trigonal RbIrSe2 (P-3m1, No. 164) was studied in r2SCAN+rVV10, where its computed band gap equals 1.29 eV.

Within r²SCAN, hexagonal CaMg3Rh2 (P6/mmm, No. 191) is found to have a plasma frequency of 3.97 eV, a rms Fermi velocity of 5.36 ×10⁵ m/s, a resistivity times mean free path of 18.1 ×10⁻¹⁶ Ω m², a lowest plasma frequency of 2.93 eV, a highest plasma frequency of 5.48 eV and a resistivity times mean free path along best axis of 10.7 ×10⁻¹⁶ Ω m².

Within r²SCAN, orthorhombic K3(CO3)2 (Pnnm, No. 58) (remark: metallic, and in good metals electrons carry most of the heat) is found to have a bulk over shear modulus of 3.24, a longitudinal sound speed of 4.23 km/s, a transverse sound speed of 1.98 km/s, a mean sound speed of 2.23 km/s, a Debye temperature of 258 K and a minimum lattice thermal conductivity of 0.69 W/(m K).

tetragonal TaMoN (P4/nmm, No. 129) (under uniaxial strain of +2% in the [001] direction, other dimensions fixed) was studied in r²SCAN, where its reflectance at 589 nm equals 51.01 %, its refractive index at 589 nm equals 3.619, its extinction coefficient at 589 nm equals 2.866, its refractive index at 193 nm equals 1.511 and its extinction coefficient at 193 nm equals 2.620.

tetragonal MnPdNiGa (I-4m2, No. 119) was studied in GGA-PBEsol, where its lowest optical phonon at the zone centre (negative if imaginary) equals 135.6 cm⁻¹.

Within r²SCAN, monoclinic Pd4Cu3Ge2 (C2/m, No. 12) is found to have a colour CIELAB (L*) of 77, a colour CIELAB (a*) of 5, a colour CIELAB (b*) of 8 and a colour CIELAB (C*) of 9.

Measurements on unstrained InSe (P-6m2) find a band gap of 1.31 eV (4 K, near-band-edge photoluminescence peak). epsilon-InSe (uniaxial [11-20] strain of +2.4%) was studied in HSE06+D3, where its computed smallest direct gap equals 1.031 eV, its energy relative to the unstrained cell equals 3.073 meV/atom and its uniaxial stress, positive in tension equals 1.361 GPa.

Within r2SCAN+rVV10, Al0.56Si0.26Hf0.18O0.69N0.69 glass (remark: a learned potential made the glass) is found to have a Cahill-Pohl minimum thermal conductivity at 300 K of 1.3 W/(m K), a Cahill-Pohl minimum thermal conductivity at high temperature of 1.6 W/(m K), a longitudinal speed of sound of 7.01 km/s and a transverse speed of sound of 3.90 km/s.

Within GGA-PBEsol, orthorhombic Y2AgSn (Amm2, No. 38) is found to have a Poisson's ratio (Hill average) of 0.291, a longitudinal speed of sound in a polycrystal of 4.190 km/s, a transverse speed of sound in a polycrystal of 2.276 km/s and an elastic Debye temperature of 256.7 K.

rhombohedral KHf2V3O12 (R-3c, No. 167) was studied in HSE, where its computed band gap equals 4.50 eV.

An atomically thin sheet of rhombohedral ScSiSe3 (R-3, No. 148) (2-layer stack) was studied in r2SCAN+D3(BJ), where its cleavage energy equals 0.32 J/m2.

orthorhombic CaMnNb2N4 (Cmcm, No. 63) was studied in r²SCAN, where its states at the Fermi level per eV per atom of its element (Ca 3d) equals 0.008, its states at the Fermi level per eV per atom of its element (Mn 3d) equals 0.076, its states at the Fermi level per eV per atom of its element (Nb 4d) equals 0.14 and its states at the Fermi level per eV per atom of its element (N 2p) equals 0.025.

Within r2SCAN+SOC, the tetragonal LaRuPdSi2 (100) surface (I-4m2, No. 119) (6.2 Å thick) is found to have a density of states within about 0.2 eV of the Fermi level of 0.679 states/eV per atom.

Within r²SCAN, orthorhombic CrNi2Ru (Pmmn, No. 59) is found to have an elastic constant (C11) of 364 GPa, an elastic constant (C12) of 118 GPa, an elastic constant (C13) of 113 GPa, an elastic constant (C22) of 331 GPa, an elastic constant (C23) of 145 GPa and an elastic constant (C33) of 373 GPa.

Within TM, hexagonal SrAuBi (P-6m2, No. 187) is found to have a density of states within about 0.2 eV of the Fermi level of 0.306 states/eV per atom and a mean Fermi velocity of 3.890 10⁵ m/s.

Within r2SCAN+SOC, Ga on the Zn site in cubic Nb3Zn (Pm-3n, No. 223) (substituted fraction x = 1/8) is found to have a substitution energy of -0.89 eV.

Within HSE06+D3(BJ), NaZnCl3 (Cmc21) is found to have a computed smallest direct gap of 5.650 eV, a hole mass (harmonic mean over directions) of 1.422 m_e, a shear modulus (Hill average) of 7.02 GPa, a Young's modulus (Hill average) of 18.79 GPa and a Poisson's ratio (Hill average) of 0.338.

A complex of Mg on the Hf site and La on the Hf site in orthorhombic HfO2 (Pca2_1, No. 29) was studied in HSE, where its metastable transition level above valence band (-1/-2) equals 1.92 eV, its metastable transition level below conduction band (-1/-2) equals 4.16 eV, its metastable transition level above valence band (-2/-3) equals 1.57 eV and its metastable transition level below conduction band (-2/-3) equals 4.51 eV.

Within r2SCAN+rVV10, SiO2-La2O3-MgO glass (molar ratio 59.4:14.3:26.3) (remark: a learned potential made the glass) is found to have a density of 3.78 g/cm³.

Within r²SCAN, cubic perovskite LaGaO3 is found to have an elastic constant (C11) of 343 GPa, an elastic constant (C12) of 129 GPa and an elastic constant (C44) of 122 GPa.

CsRb2MnO4 (I-42m) (at 1.5 GPa) was studied in AM05, where its net magnetic moment equals 0.25 μB/atom.

trigonal Pb2VMo2Se10 (P-3m1, No. 164) was studied in HSE (remark: doubtful: it includes the strain energy of another functional's geometry), where its formation energy equals -0.19 eV/atom.

triclinic BiCuF8 (P-1, No. 2) (without spin polarization) was studied in HSE06+D3, where its volume equals 14.1 Å³/atom.

monoclinic CH7N7O4 (Pc, No. 7) (biaxially strained by +3.6% in the (001) plane) was studied in r2SCAN+D4 (remark: doubtful), where its hole mass (harmonic mean over directions) equals 5.232 m_e.

tetragonal Fe5ZnGa2 (I4/mmm, No. 139) was studied in r²SCAN, where its resistivity times mean free path along worst axis equals 15.0 ×10⁻¹⁶ Ω m² and its spin polarisation of current equals 67 %.

Within r2SCAN+rVV10, Al on the In site in orthorhombic Sr5InGe2 (Fmmm, No. 69) (substituted fraction x = 1/4) is found to have a substitution energy of 0.96 eV.

Within GGA-PBEsol, In on the Si site in tetragonal Zr2MoSi2 (P4/mbm, No. 127) (substituted fraction x = 1/12) is found to have a density of states within about 0.4 eV of the Fermi level of 0.414 states/eV per atom.

rhombohedral SrSnTe2 (R-3m, No. 166) was studied in HSE, where its volume equals 35.3 Å³/atom.

Within r²SCAN, CoPd4Pt (C2/m) is found to have a resistivity times mean free path along worst axis of 10.1 ×10⁻¹⁶ Ω m² and a spin polarisation of current of 21 %.

Si on the As site in orthorhombic Mg2AsN3 (Cmc2_1, No. 36) (assuming phase equilibrium with the bulk decomposition products) was studied in r2SCAN with HSE06 band edges (remark: further charges may be stable), where its formation energy with Fermi level at valence band top (charge +1) equals 1.93 eV, its formation energy with Fermi level at valence band top (charge 0) equals 1.33 eV and its formation energy with Fermi level at valence band top (charge -1) equals 2.53 eV.

Within r²SCAN, V4Cr2Ga3C3 (C2/c) is found to have a net magnetic moment of 0.00 μB/atom.

tetragonal Zn2In2Bi (P4/mbm, No. 127) was studied in r²SCAN (remark: metallic, and in good metals electrons carry most of the heat), where its bulk over shear modulus equals 5.24, its longitudinal sound speed equals 2.76 km/s, its transverse sound speed equals 1.08 km/s, its mean sound speed equals 1.22 km/s, its Debye temperature equals 127 K and its minimum lattice thermal conductivity equals 0.34 W/(m K).